Crystal; Space group; Case; experiment; Method; Remark; Result
Cu2CdSiS4; Pmn21; at 2.5 GPa; Cu2CdSiS4 (Pmn21) at ambient pressure: volume = 19.24 Å³/atom (diffraction); HSE06 hybrid DFT; -; mean atomic volume 18.9 Å3/atom
Cu4AuPO4; P-1; -; -; r2SCAN+rVV10; -; "theoretical density 7.72 g cm⁻³; energy relative to competing phases 46 meV per atom; cohesive energy 4.61 eV/atom; electronic density of states at the Fermi level N(EF) 0.11 per eV per atom"
ZnGaSnSb3; C2221; -; -; r2SCAN+rVV10; -; mean atomic volume 30.2 Å3/atom
Sb2Se3 (diantimony triselenide); R-3c, rhombohedral; (01-12) slab, top layer Se, then Sb; -; r2SCAN+rVV10; -; outward shift δz of outer Se atoms with respect to mid-slab 0.03 Å
CuSnSbSe3; P2_1/m, monoclinic; -; -; PBEsol+U; -; theoretical band gap Eg 0.33 eV
C12H8FeMoN2O4; P2_1/m, monoclinic; -; -; r2SCAN+rVV10; -; "vibrational free energy at 50 K 181 meV per atom; vibrational free energy at 100 K 180 meV per atom; vibrational free energy at 200 K 174 meV per atom; vibrational free energy at 298 K 164 meV per atom; vibrational free energy at 600 K 113 meV per atom; vibrational free energy at 1000 K 6 meV per atom"
ordered In0.2Ga0.8P0.2As0.8; R3m, rhombohedral; (11-20) slab, 8.1 Å film; -; HSE06 hybrid DFT; -; theoretical direct gap Eg,dir 1.951 eV
C6H18N2O6S2Zn; C2/c; -; -; r2SCAN+rVV10 shifted to the HSE06 gap; -; "refractive index in the long-wavelength limit 1.59; ion-clamped dielectric constant 2.52; refractive index at 589 nm 1.60; birefringence Δn at long wavelengths 0.034; birefringence at 589 nm 0.035; Abbe number Vd 57"
delafossite YCuO2; R-3m, rhombohedral; -; -; r2SCAN meta-GGA; -; mean atomic volume 15.3 Å3/atom
BiP5; P-1, triclinic; -; -; HSE06 hybrid DFT; -; theoretical band gap Eg 0.22 eV
Fe3Pd12Ag; P4/mmm, tetragonal; -; -; r2SCAN meta-GGA; -; "Fe 3d projected DOS at the Fermi level (states/eV per Fe atom) 0.41; Pd 4d projected DOS at the Fermi level (states/eV per Pd atom) 0.65; Ag 4d projected DOS at the Fermi level (states/eV per Ag atom) 0.11"
ErTl3; Pm-3m, cubic; -; -; r2SCAN meta-GGA; -; ΔHf -0.26 eV/atom
Ga7S10; R32; electrons; -; r2SCAN+SOC; -; "Seebeck coefficient at 600 K and a carrier concentration of 1e+18 cm⁻³ -675 uV/K; Seebeck coefficient at 600 K and a carrier concentration of 1e+19 cm⁻³ -477 uV/K; Seebeck coefficient at 600 K and a carrier concentration of 1e+20 cm⁻³ -280 uV/K; Seebeck coefficient at 600 K and a carrier concentration of 1e+21 cm⁻³ -93 uV/K"
Ca3AsN (001) with a WSi2 (001) overlayer, coincidence cell 4; -; -; -; r2SCAN+rVV10; this method failed a lab check: work of separation; W_sep 1.78 J/m^2
C15 ZrZn2; Fd-3m, cubic; -; -; r2SCAN meta-GGA; -; "frequency-pressure slope of the highest phonon mode 4.3 cm-1/GPa; γi of the highest-frequency mode 1.84; lowest Grüneisen parameter among modes from 50 cm-1 upward 1.6; K0 113 GPa"
NbAs (001) with a Tb (10-10) overlayer; -; -; -; r2SCAN+rVV10; -; shortest nearest-neighbor distance across the interface 2.93 Å